Computed values

Formula & Space group & System & Theory & Volume per atom [A^3/atom] & experiment \\
\hline
Mg2LaHgP3 & No. 194 & uniaxial strain ε = -1.2% along [11-20] & DFT-PBEsol & 23 & - \\
Ta3Mo3ReOs & Ia-3 & - & DFT (r2SCAN) & 16 & - \\
CaInF6 & No. 225 & (001) in-plane biaxial strain of -3% & MACE-MPA-0 (machine-learned potential) & 21 & - \\
BaSrZn3O5 & Amm2 & - & SevenNet-0 (machine-learned potential) & 15 & - \\
K2ZrTaC6 & No. 225 & - & DFT (r2SCAN) & 17 & - \\
Zr5Al3N & No. 193 & - & DFT (r2SCAN) & 18 & - \\
beta-AgI & No. 186 & - & rVV10 & 36 & volume 34.03 Å³/atom (diffraction) \\
CaMgIn & No. 129 & P = 3 GPa & DFT-PBEsol & 25 & - \\
Nb2Mn3Co & No. 166 & - & DFT (r2SCAN) & 13 & - \\
TiV2WN4 & No. 156 & - & r2SCAN+SOC & 9 & - \\
Al5N3As2 & No. 5 & - & hybrid DFT (HSE06) & 14 & - \\
BaSr2Al9 & No. 166 & - & DFT (r2SCAN) & 23 & - \\
GdYIn2Al4 & No. 123 & - & DFT (r2SCAN) & 21 & - \\
CdGa2SeS3 & No. 1 & - & DFT (r2SCAN) & 24 & - \\
ordered Tl3Te1.5S0.5 & No. 12 & - & r2SCAN+rVV10 & 32 & - \\
Mg0.111Zn0.889Te & No. 216 & substitutionally disordered alloy & r2SCAN+rVV10 & 29 & - \\